DFT results

Q: What does r2SCAN+rVV10 give for Pb6LaO7Br in Cmcm?
A: The C11 is 42.6 GPa, the C12 is 20.4 GPa, the C13 is 30.3 GPa, the C22 is 32.4 GPa, the C23 is 19.3 GPa and the C33 is 92.6 GPa.

Task: estimate the DFT-r2SCAN result for Sr4AgAu in P4/mmm (remark: elastically unstable).
Answer: C11 28.1 GPa, C12 31.4 GPa, C13 10.4 GPa, C33 48.0 GPa, C44 1.4 GPa and C66 19.3 GPa

Task: estimate the r2SCAN+U result for Y2NiFeO6 in P21/c.
Answer: C11 283 GPa, C12 140 GPa, C13 128 GPa, C22 258 GPa, C23 149 GPa and C33 282 GPa

Q: What does r2SCAN+rVV10 give for C6H6CuN2O4 in C2/c?
A: The C46 is -4.9 GPa.

Task: estimate the r2SCAN+U result for pyrophanite (MnTiO3) in R-3.
Answer: C11 317 GPa, C12 155 GPa, C13 106 GPa, C33 245 GPa, C44 54.8 GPa and C14 12.7 GPa

Q: What does r2SCAN+rVV10 give for C16H12AgClN2O4S in P-1?
A: The C24 is -0.8 GPa, the C25 is 1.2 GPa, the C26 is -0.4 GPa, the C34 is -0.8 GPa, the C35 is 1.1 GPa and the C36 is 0.5 GPa.

Task: estimate the DFT-r2SCAN result for Ba2Mg in P4/mmm.
Answer: C11 22.3 GPa, C12 4.9 GPa, C13 8.9 GPa, C33 15.5 GPa, C44 10.4 GPa and C66 8.5 GPa

Task: estimate the DFT-r2SCAN result for La2Ni5B4 in C2/m.
Answer: C46 -12.5 GPa

Q: What does DFT-r2SCAN give for Y3Mg2Pt3In in Amm2?
A: The C44 is 31.5 GPa, the C55 is 38.8 GPa and the C66 is 41.8 GPa.

Task: estimate the DFT-r2SCAN result for Ca3Pd4Sn2P2 in P-3m1.
Answer: C11 146 GPa, C12 76.8 GPa, C13 47.0 GPa, C33 106 GPa, C44 30.8 GPa and C14 -1.1 GPa

Task: estimate the r2SCAN+rVV10 result for rock-salt lead telluride.
Answer: C11 125 GPa, C12 4.7 GPa and C44 15.3 GPa
As measured, it has a C11 of 108 GPa (303.2 K, measured by Houston et al.), a C12 of 7.7 GPa (300 K) and a C44 of 13 GPa (302 K, ultrasonic pulse-echo).

Q: What does r2SCAN+rVV10 give for SrInBi in Pnma?
A: The C44 is 13.5 GPa, the C55 is 13.4 GPa and the C66 is 22.2 GPa.

Q: What does DFT-r2SCAN give for Y3Au2Al4 in C2/m?
A: The C44 is 63.6 GPa, the C55 is 48.7 GPa, the C66 is 62.8 GPa, the C15 is -15.4 GPa, the C25 is -3.4 GPa and the C35 is -21.3 GPa.

Task: estimate the r2SCAN+rVV10 result for C6H8BrNO in P21/c.
Answer: C46 0.3 GPa

Q: What does DFT-r2SCAN give for Hf2AuC in Cmcm?
A: The C44 is 90.0 GPa, the C55 is 95.3 GPa and the C66 is 15.2 GPa.

Q: What does DFT-r2SCAN give for D1a WNi4?
A: The C16 is -42.9 GPa.

Q: What does r2SCAN+rVV10 give for CuN4H12I4 in C2/m?
A: The C46 is -0.6 GPa.

Q: What does DFT-r2SCAN give for LaPtZn2 in Cmcm?
A: The C11 is 140 GPa, the C12 is 69.2 GPa, the C13 is 98.5 GPa, the C22 is 133 GPa, the C23 is 42.2 GPa and the C33 is 88.9 GPa.

Q: What does DFT-r2SCAN give for Y6RhS4 in Cmcm?
A: The C11 is 149 GPa, the C12 is 69.1 GPa, the C13 is 46.5 GPa, the C22 is 126 GPa, the C23 is 54.5 GPa and the C33 is 149 GPa.

Task: estimate the r2SCAN+rVV10 result for C7H9NO in Pc.
Answer: C44 9.7 GPa, C55 10.3 GPa, C66 12.3 GPa, C15 2.4 GPa, C25 -0.4 GPa and C35 14.1 GPa

Task: estimate the DFT-r2SCAN result for Ni2SiAs in Pbca.
Answer: C44 66.0 GPa, C55 110 GPa and C66 70.0 GPa

Task: estimate the DFT-r2SCAN result for La2PtZn3 in Pmm2.
Answer: C44 18.2 GPa, C55 14.5 GPa and C66 16.1 GPa

Task: estimate the r2SCAN+rVV10 result for Sc4Sb3Te in Cmmm.
Answer: C11 127 GPa, C12 23.3 GPa, C13 65.8 GPa, C22 170 GPa, C23 23.7 GPa and C33 127 GPa

Q: What does r2SCAN+rVV10 give for Y4AuAsTe2 in P2/m?
A: The C46 is 20.8 GPa.